Q: What does the Hubbard-I limit (on PBEsol, with multiplets scaled to measurement) give for YbPO4 (ytterbium phosphate) [#141]?
A: The valence-band-to-4f charge-transfer energy is 4.1 eV and the rare-earth valence (Hubbard-I) is 3.